First-principles data

1. φ-In₂Ag in I4/mcm, no. 140: MACE-MPA-0 (machine-learned potential) minimum optical phonon frequency ω_min at the Γ point (imaginary modes negative) 45.79 cm^-1
2. Li3Sb in Fm-3m, -0.8% biaxial strain in the (001) plane: PBEsol+D3(BJ) mean atomic volume 15.9 Å^3/atom; vs expt.: unstrained Li3Sb (Fm-3m): volume 17.75 Å³/atom (diffraction)
3. cubic InB₃N₄ in P4̄3m, no. 215: DFT (PBEsol) speed of sound (longitudinal, polycrystalline) 9.520 km s⁻¹, vt (polycrystal) 5.346 km s⁻¹, ΘD (elastic) 886.1 K
4. cubic Ta in Im3̄m, no. 229: DFT-LDA mean atomic volume 17.2 Å^3/atom; vs expt.: volume 18.01 Å³/atom (diffraction)
5. Fe5Co2P in I4/mmm: r2SCAN meta-GGA ρ_calc 7.76 g cm⁻³, energy above the lowest-energy combination of other phases 141 meV per atom, cohesive energy Ec 4.62 eV/atom, Fermi-level density of states 0.49 per eV per atom
6. KTiCuAs2 in I-4m2: r²SCANh calculated direct band gap 1.63 eV, ρ_calc 4.36 g cm⁻³
7. orthorhombic molybdenum titanium niobium nitride (Mo₂TiNbN₄) in Pmmm, no. 47: DFT (PBEsol) calculated band gap 0.00 eV
8. tetragonal rhenium aluminum silicide (ReAlSi) in P4/mmm, no. 123: r2SCAN meta-GGA mean atomic volume 13.5 Å^3/atom
9. tetragonal Sb₂O₃ in P4₁2₁2, no. 92: r2SCAN meta-GGA ρ_calc 4.82 g cm⁻³, cohesive energy Ec 4.09 eV/atom; vs expt.: Sb2O3 (phase not stated): density 5.5 g/cm³ (specific gravity, commercial pigment or extender grade), cohesive energy 4.0547 eV per atom (0 K)
10. In2Bi in P-6m2, (11-20) surface, 13.6 Å film: DFT (PBEsol) electron work function 3.93 eV
11. Mg2Pd in Pnma: DFT (PBE) magnetic moment per atom 0.00 Bohr magnetons per atom
12. hexagonal sodium strontium rhenium oxide (NaSrRe₃O₁₂) in P6₃/m, no. 176: HSE06 hybrid DFT heat of formation -1.95 eV/atom
13. hexagonal close-packed Mg: DFT (PBEsol) ρph(300 K) in the ab plane 3.951 μΩ cm, c-axis resistivity due to electron-phonon scattering at room temperature 3.383 μΩ cm, electron-phonon coupling parameter 0.238, electronic mean free path at room temperature 26.33 nm; vs expt.: resistivity 4.48 μΩ cm (hcp, in the basal plane, 298 K), resistivity 3.94 μΩ cm (single crystal, along c, 300 K), electron–phonon coupling constant 0.29 (hcp, tunnelling, proximity tunnel effect)
14. trigonal scandium gallium nitride (ScGaN₂) in P3m1, no. 156: DFT (PBEsol) (remark: without LO-TO splitting) highest phonon wavenumber at q = 0 (without LO–TO splitting) 617 cm^-1
15. tetragonal lutetium ruthenium phosphide (LuRu₂P₂) in I4/mmm, no. 139: r2SCAN meta-GGA electrical resistivity of a square nanowire 8 nm wide at room temperature (r2SCAN) 22.8 μΩ cm
16. trigonal Hf₃CN₂(101̄0) surface in P3̄m1, no. 164, film thickness 5.6 Å: PET-OMat-S (machine-learned potential) E_surf 2.53 J/m^2
17. triclinic La₂Cs₆I₇Br₅ in P1, no. 1: r²SCAN+rVV10 heat of formation -1.96 eV/atom
18. Zr2Mo2CN in I-4m2: r2SCAN meta-GGA (remark: without LO-TO splitting) highest phonon wavenumber at q = 0 (without LO–TO splitting) 658 cm^-1
19. monoclinic GaInSSe in Cm, no. 8, 2D form, 1L nanosheet: PET-OMAD-S+D3(BJ) (machine-learned potential) cleavage energy 0.47 J/m^2
20. hexagonal sodium niobium telluride (NaNbTe₂) in P6₃/mmc, no. 194: r²SCAN+rVV10 heat of formation -0.75 eV/atom
21. monoclinic lanthanum chromium vanadium oxide (La₂CrVO₆) in P2₁/c, no. 14: r²SCAN+U calculated direct band gap 1.35 eV
22. hexagonal LiBC in P6₃/mmc, no. 194: an independent-particle absorption spectrum (r²SCAN+rVV10, shifted to HSE06's gap) optical anisotropy Δn (589 nm) 1.406, 589 nm refractive index 5.03, calculated absorption onset relative to the band gap 0.35 eV
23. triclinic Sb₄S₃Te₃ in P1, no. 1, Pb_Sb (site 2 of 4), 1-in-12 replacement: DFT (PBE) calculated HOMO-LUMO energy gap ΔEHL 0.000 eV
24. tetragonal nickel rhodium hydride (Ni₄RhH₄) in I4/m, no. 87: PBEsol+DMFT at 600 K with a fixed double counting, paramagnetic paramagnetic DMFT band gap 0.0 eV, DMFT mass renormalization 1.6, Sommerfeld constant per formula unit calculated within DMFT 28.7 mJ/(mol K²), largest unscreened (instantaneous) local moment along one axis within DMFT 1.17 μB, max. long-lived local moment mz (DMFT, PM phase) 0.2 μB